Zr4Ru (I4/m) was studied in rev-vdW-DF2, where its calculated bandgap equals 0.00 eV.
Cs2LiYI6 (Fm-3m) (-1% uniaxial strain along [110]) was studied in HSE06, where its calculated bandgap equals 4.03 eV.
TlLaTe2 (R-3m) was studied in HSE06, where its calculated bandgap equals 1.33 eV.
Within HSE06, Cs4ZnBi2 (C222_1) is found to have a calculated bandgap of 0.93 eV.
Within r²SCAN0, CaHgI2 (R-3m) (+4.5% biaxial strain in the (11-20) plane) is found to have a calculated bandgap of 5.20 eV.
Mg2Mn3TiS8 (C2/m) was studied in HSE06, where its calculated bandgap equals 0.00 eV.
C14H14N2S3 (P-1) was studied in r²SCAN+rVV10, where its calculated bandgap equals 2.19 eV.
Within HSEsol, alamosite (PbSiO3) is found to have a calculated bandgap of 4.16 eV.
C15H11N3O6 (P-1) was studied in r²SCAN+rVV10, where its calculated bandgap equals 2.85 eV.
Li2In2SiSe6 (Cc) (on the r2SCAN+rVV10 structure) was studied in G0W0 from r²SCAN, where its calculated bandgap equals 3.01 eV. Experimentally, Li2In2SiSe6 (Cc) has a band gap of 2.54 eV (powder).
Within HSE06+D3, InAlSe3 (Cmc2_1) is found to have a calculated bandgap of 2.11 eV.
K2Co3ScF12 (C2/m) was studied in r²SCAN+U, where its calculated bandgap equals 0.43 eV.
Within r2SCAN, Cu2Se (P4_32_12) is found to have a calculated bandgap of 0.58 eV. In experiments on Cu2Se (cubic, Fm-3m), the band gap is 1.4 eV (indirect).
Ag5VS4Br2 (Amm2) was studied in HSE06, where its calculated bandgap equals 1.18 eV.
Within TM, Sc4PtCu2Ga (R-3m) is found to have a calculated bandgap of 0.00 eV.
Within r2SCAN, Na3Zn2PtO6 (C2/m) is found to have a calculated bandgap of 0.00 eV.
Within HSE06, Sr2Cu2HfSe5 (C2/m) is found to have a calculated bandgap of 0.89 eV.
Ge3SnSe2Te2 (P4mm) (+1.6% uniaxial strain along [110]) was studied in mBJ+SOC, where its calculated bandgap equals 0.41 eV.
BaV2O6 (C222) was studied in MS2, where its calculated bandgap equals 3.20 eV.
hexagonal CdS (-0.5% uniaxial strain along [1-100]) was studied in PBEsol+D3(BJ), where its calculated bandgap equals 0.95 eV. In the lab, unstrained CdS (P63mc) shows a band gap of 2.4 eV (bulk).
C7H5Cl3O (P2_1/c) was studied in r²SCAN+rVV10, where its calculated bandgap equals 4.15 eV.
ordered HgTe0.25S0.75 (Pmn2_1) was studied in HSE06+D3, where its calculated bandgap equals 0.34 eV.
YAgGe (P-62m) was studied in HSE06, where its calculated bandgap equals 0.00 eV.
Within DD-RSH-CAM, CaAuF5 (P-1) (-0.5% biaxial strain in the (001) plane) is found to have a calculated bandgap of 8.86 eV.